Calculated properties

r2SCAN+rVV10 predicts that C12H12Cl6Cu2Zr in P21/m has a V/N of 13.0 Å^3/atom.
When C6H12K2MnN8O16 (P-1) is measured, the volume is 10.67 Å³/atom (163 K, diffraction). r2SCAN+U+rVV10 predicts that C6H12K2MnN8O16 in P-1 has a V/N of 10.2 Å^3/atom.
Experimentally, MnS2 (Pa-3) has a volume of 18.76 Å³/atom (diffraction). DFT (r2SCAN) predicts that hauerite (manganese disulfide) has a V/N of 18.5 Å^3/atom.
DFT (r2SCAN) gives the rubidium protactinium neptunium oxide Rb4Pa3NpO12 in Im-3m a V/N of 16.7 Å^3/atom.
DFT (r2SCAN) predicts that TlBaAg2Te4 in Cmcm (no spin) has a V/N of 31.3 Å^3/atom.
DFT (PBEsol) gives manganese mononitride in I4/mmm a V/N of 8.5 Å^3/atom.
DFT (r2SCAN) gives La5RhAu2 intermetallic in Pbam a V/N of 29.9 Å^3/atom.
DFT (r2SCAN) gives HfCd intermetallic in P4/nmm a V/N of 21.3 Å^3/atom.
SevenNet-l3i5 (machine-learned potential) predicts that GaIn3N3As in P3m1 has a V/N of 17.4 Å^3/atom.
r2SCAN+U+rVV10 gives CuTaCOF6 in P213 a V/N of 16.9 Å^3/atom.
hybrid DFT (HSE06) gives the potassium tin arsenide K2SnAs2 in Ibam a V/N of 34.2 Å^3/atom.
PET-OMAD-S (machine-learned potential) gives TaMoSi2As2 in P4mm a V/N of 15.4 Å^3/atom.